According to DFT-r2SCAN, non-crystalline Co0.7Hf0.18Al0.12 (remark: a learned potential made the glass) has a harmonic heat capacity (500 K) of 0.316 J/(g K) and a harmonic heat capacity (600 K) of 0.319 J/(g K).
According to DFT-r2SCAN, SrAuIn4 (No. 63) has an electrons per atom (filled shells, Au 5d) of 9.6, a band centre from the Fermi level (filled shells, Au 5d) of -5.34 eV, an electrons per atom (filled shells, In 5s) of 1.3, a band centre from the Fermi level (filled shells, In 5s) of -5.40 eV, an electrons per atom (filled shells, In 5p) of 2.2 and a band centre from the Fermi level (filled shells, In 5p) of -3.10 eV.
At the DFT-r2SCAN level, ScZrCu2 (No. 123) shows a reflectance (450 nm) of 34 %, a reflectance (550 nm) of 46 %, a reflectance (633 nm) of 51 % and a reflectance (650 nm) of 52 %.
According to r2SCAN+rVV10, FrCrP2S7 (No. 5) has an electron mass (along b) of 2.3 m_e and an electron mass (at 9° from the normal to the bc plane) of 16 m_e.
According to r2SCAN+DMFT at 600 K with a fixed double counting, Ti7Mn8AlH2 (P4/mmm) (double counting: fixed, bands: r2scan, kelvin: 600) has a magnetic ions' share of the states at the poorer edge of the gap by DMFT, taken as 0 if there is no gap or a wide band sets it of 0.00 %.
According to DFT-r2SCAN, Sr3Rh4As4 (No. 47) has an absorption of a small sphere in water (400 to 700 nm) of 22 μm²/μm³ and an absorption of a small sphere in water (700 to 1350 nm) of 6.5 μm²/μm³.
At the r2SCAN shifted to the HSE06 gap level, Na3Al2(PO4)2F3 (No. 36) shows a refractive index at long wavelengths of 1.51, an electronic permittivity of 2.29, a refractive index at 589 nm of 1.52, a birefringence at long wavelengths of 0.004, a birefringence at 589 nm of 0.004 and a Abbe number of 95.
At the DFT-r2SCAN level, GdOCl (No. 129) shows a field gradient Vzz (Gd) of 11.1 ×10²¹ V/m², a field gradient's asymmetry (Gd) of 0.00, a quadrupole coupling size (Gd) of 340 MHz, a highest NQR line (Gd) of 170 MHz, a field gradient Vzz (O) of 0.23 ×10²¹ V/m² and a field gradient's asymmetry (O) of 0.00.
At the r2SCAN+U level, Tl2Nb6VCl18 (R-3) (at 300 K) shows a frequency below which heat is carried in 100 nm grains (50%) of 72 cm-1 and a frequency below which heat is carried in 100 nm grains (90%) of 225 cm-1.
At the N12 level, the Pt2Pd2Ni5(100) surface (No. 12) (5.2 Å film) shows a magnetic moment of 0.47 μB/atom.
According to DFT-r2SCAN, Ba2Nb2O7 (No. 12) has a quadrupole coupling size (Nb) of 38.0 MHz and a highest NQR line (Nb) of 6.31 MHz.
According to r2SCAN+rVV10, Ba3Ag2Zn2P4 (P-3m1) has a bulk over shear modulus of 1.65, a longitudinal sound speed of 4.49 km/s, a transverse sound speed of 2.60 km/s, a mean sound speed of 2.89 km/s, a Debye temperature of 297 K and a minimum lattice thermal conductivity of 0.64 W/(m K).
At the DFT-r2SCAN level, ZrTiPt (No. 74) shows a states at Fermi level with spin-orbit coupling of 0.70 per eV per atom and a cohesive energy with spin-orbit coupling of 5.97 eV/atom.
At the DFT-r2SCAN level, Lu5Si3 (No. 193) shows a bulk modulus of 85 GPa.
According to r2SCAN+rVV10, GaAlBi2 (No. 160) has a rms displacement along one axis at 298 K (Ga) of 0.129 Å, a rms displacement along one axis at 298 K (Al) of 0.124 Å and a rms displacement along one axis at 298 K (Bi) of 0.117 Å.
At the r2SCAN+rVV10 level, Mg2CdSe3 (Cc) shows a mean on site force constant (Mg) of 99 N/m, a mean on site force constant (Cd) of 90 N/m and a mean on site force constant (Se) of 115 N/m.
According to HSE06+SOC, holes in orthorhombic perovskite LaScO3 has a Seebeck coefficient at 300 K (doping 1e+18 per cm³) of 669 μV/K, a Seebeck coefficient at 300 K (doping 1e+19 per cm³) of 472 μV/K, a Seebeck coefficient at 300 K (doping 1e+20 per cm³) of 285 μV/K and a Seebeck coefficient at 300 K (doping 1e+21 per cm³) of 131 μV/K.
According to r2SCAN+U, YAm3Ti4O12 (No. 1) has a plasma frequency of 0.19 eV, a rms Fermi velocity of 0.74 ×10⁵ m/s, a lowest plasma frequency of 0.15 eV, a highest plasma frequency of 0.24 eV, a resistivity times mean free path along best axis of 778 ×10⁻¹⁶ Ω m² and a spin polarisation of current of 83 %.
At the DFT-PBEsol level, CmPd2 (No. 227) (remark: not the ground state) shows a density of 13.87 g/cm³, a mean distance to the nearest neighbour of 2.845 Å, a lattice constant a of 7.609 Å and a mean distance from the Pd site to its 6 nearest neighbours of 2.690 Å.
At the MN15-L level, Ga2Al2P3Sb (No. 156) (remark: doubtful: the gap is so narrow that the bands may be inverted) shows an electron effective mass of 0.33 m_e.
According to DFT-r2SCAN, Ba2Nb5O9 (P4/mmm) has a redness a* less yellowness b* of -15.2.
According to DFT-HSE06, Ni5Al (No. 65) (remark: doubtful) has a lowest optical phonon at the zone centre (negative if imaginary) of -308.2 cm⁻¹.
At the DFT-r2SCAN level, Sc5ZrZn6 (No. 65) shows a resistivity times mean free path along worst axis of 16.6 ×10⁻¹⁶ Ω m² and a spin polarisation of current of -27 %.
At the r2SCAN+rVV10 level, Ba2ThMg2Bi4 (No. 12) shows an elastic constant (C44) of 19.1 GPa, an elastic constant (C55) of 22.4 GPa, an elastic constant (C66) of 26.6 GPa, an elastic constant (C15) of 2.9 GPa, an elastic constant (C25) of -1.4 GPa and an elastic constant (C35) of 0.5 GPa.
According to DFT-r2SCAN, Pb3(B3O7)(NO3) (Pnma) has an electron density of states mass of 6.3 m_e, an effective density of conduction states at 300 K of 4e+20 per cm³, a distance to the next conduction band of 0.00 eV, a hole mass of 7.2 m_e, a hole density of states mass of 6.2 m_e and an effective density of valence states at 300 K of 3.9e+20 per cm³.
At the DFT-PBEsol level, LiIrO2 (No. 164) shows a formation energy of -1.02 eV/atom.
According to r2SCAN+U, NiAlAtO6 (No. 102) has a largest spin moment within a sphere of 1.66 μB and a best other order less best altermagnet of -20 meV per magnetic atom.
Experimentally, VPt3 (I4/mmm) has a = 3.861, c = 7.824 Å (diffraction). At the revPBE level, D022 VPt3 (No. 139) shows a lattice constant a of 3.905 Å and a lattice constant c of 7.964 Å.
According to HSE12s, substitutional ruthenium on the silicon site (RuSi) in Hf5Si3 (No. 193) (1 in 12) has a density of states within about 0.4 eV of the Fermi level of 0.461 states/eV per atom.
At the r2SCAN+SOC level, holes in wurtzite-stannite Ag2ZnGeS4 (remark: The undoped crystal's own electrons and holes change the coefficient by 10 μV/K or more up to 10¹⁸ per cm³ at 900 K, and the second set's often at heavier doping and lower temperature too. Those values hang on the gap, and on giving electrons and holes the same relaxation time. r2SCAN usually makes a gap too narrow. HSE06 gives these bands a gap of 1.89 eV) shows a highest power factor over relaxation time (with a coefficient of at least 100 microvolt per K, 300 K) of 8.8 ×10¹⁰ W/(m K² s).
At the DFT-r2SCAN level, Y3Ni8Ag (No. 160) shows a states at the Fermi level of 0.67 per eV per atom.
At the BLYP level, BaHgF4 (No. 123) (remark: without LO-TO splitting) shows a highest zone-center phonon of 361 cm-1.